ScGdCs2Se4 in P-3m1, no. 164 by r2SCAN+rVV10 -> ΔEf -1.93 eV atom⁻¹
C30H30Dy2N2O16 in P-1 by r2SCAN+rVV10 -> me* at 22° from the (010) plane normal 21 mₑ
MoRu6Al5 in Immm, (001) surface, ending in Ru2Al2 over MoRu2Al by r²SCAN -> work function Φ 4.69 eV
iron antimonate (FeSbO4) in Cmmm, no. 65 by r2SCAN+U -> hull distance 0.0 meV per atom, density 6.01 g cm⁻³, heat of formation with spin-orbit effects included -1.682 eV atom⁻¹ [experimental value: FeSbO4 (rutile, P42/mnm): density = 6 g/cm³ (powder)]
ThTeS in P4/nmm, no. 129 by r²SCAN -> total magnetic moment per atom 0.00 μB/atom
InZnMgBiO6 in Pna21, no. 33 by HSE -> computed energy band gap 2.19 eV
zinc disulfide (ZnS2) in Pa-3, no. 205 by HSE -> high-frequency dielectric constant 6.89, refr. index 2.62, birefringence Δn 0.000, electronic zero-frequency reflectivity R(0) 0.201, electronic polarizability αe 8.32 Å³ per formula unit
C6H6INO in P21, no. 4, under 0.5 GPa pressure by HSE06+D3 -> computed energy band gap 4.35 eV
In2GeTe in I-42d, no. 122, (110) surface, 4.5 Å thick film by HSE -> computed smallest valence-to-conduction band gap at the same k-point 1.837 eV
Fe3Th2Si4 in Cmcm, no. 63, double counting: fixed, bands: pbesol, kelvin: 600 by PBEsol+DMFT at 600 K with a fixed double counting -> smaller of the magnetic-ion shares of the valence and conduction band edge states in DMFT, taken as 0 when no gap exists or a wide band sets it 0.00 %
Na3BaSr2BiSb2 in Amm2 by r2SCAN shifted to the HSE06 gap+SOC -> refractive index na at 589 nm 3.41, refractive index along the b axis at 589 nm 4.03, real part of the refractive index for E ∥ c at 589 nm 4.17
PbRh4Y4Si3 in I4mm, no. 107 by PBEsol+DMFT -> maximum long-time d-shell magnetic moment in the paramagnetic phase 0.043 Bohr magnetons, largest unscreened (instantaneous) d-shell local moment 1.196 Bohr magnetons, quasi-particle mass in units of the bare band mass 1.032
GaIrHfMg in F-43m, no. 216 by r²SCAN -> lightness in the CIE L*a*b* color space 73, CIE a* 1, b* 3, chroma C* 3
Fe5Si3O12 in Cc, no. 9 by r2SCAN+U -> hull distance 42 meV per atom, density 4.55 g cm⁻³
GaCo2Ge2 in P-3m1, no. 164 by r²SCAN -> reflectance at a wavelength of 450 nm 43 %, reflectance at a wavelength of 550 nm 46 %, reflectance at a wavelength of 633 nm 51 %, reflectance at a wavelength of 650 nm 51 %
Tl2Ge7S8 in P21/c, no. 14 by vdW-DF3-opt2 -> computed energy band gap 0.61 eV
CdAg2SiS4 in I-42m, no. 121 by HSE -> computed min. direct gap 2.25 eV, computed band gap including spin-orbit coupling 2.10 eV [experimental value: CdAg2SiS4 (Pmn21): band gap = 2.56 eV (powder, diffuse reflectance)]
ScO2 in C2/m, (010) surface, 6.7 Å film by GGA-PBEsol -> surface EA 1.84 eV
Be4HgTe5 in P-4m2, no. 115, (100) surface by r2SCAN+rVV10 -> surface energy σ 0.47 J/m²
TiMnTe2 in P63/mmc, no. 194 by r2SCAN+rVV10 -> average volume per atom 23.2 Å^3/atom
Ca3Ir8B6 in Fmmm by r²SCAN -> electronic density of states at the Fermi level N(EF) 0.19 per eV per atom
InNi2Sr in R3m, no. 160 by r²SCAN -> unscreened Drude plasma energy 3.38 eV, minimum unscreened plasma energy over polarizations 2.26 eV, energy of the lowest plasmon mode 10.36 eV, plasmonic figure of merit −ε′/ε″ at 633 nm 0.51, fraction of incident sunlight absorbed by an opaque specimen 41 %, visible light transmission (VLT) through a 10 nm film 35 %
TlBr2F in C2/m, no. 12 by r2SCAN+rVV10 shifted to the HSE06 gap -> static index of refraction (electronic only) 2.00, high-frequency dielectric constant 4.01, real part of the complex refractive index at 589 nm 2.13, long-wavelength birefringence 0.205, birefringence value (Δn) at λ = 589 nm 0.239, direct absorption edge (α = 1 μm⁻¹) 2.77 eV
UCdTl2S4 in P2/m, no. 10 by r2SCAN+rVV10 -> 5f orbital population per U atom (occupied states) 2.9, occupied U 5f band center relative to the valence band maximum -1.07 eV, 3p orbital population per S atom (occupied states) 4.6, occupied S 3p band center relative to the valence band maximum -3.14 eV